Computed values

natrotantite (Na₂Ta₄O₁₁), r2SCAN-optimized structure; mTASK; calculated E_g (direct): 4.83 eV; vs measured: smallest direct gap = 4.5 eV (powder, UV-vis diffuse reflectance)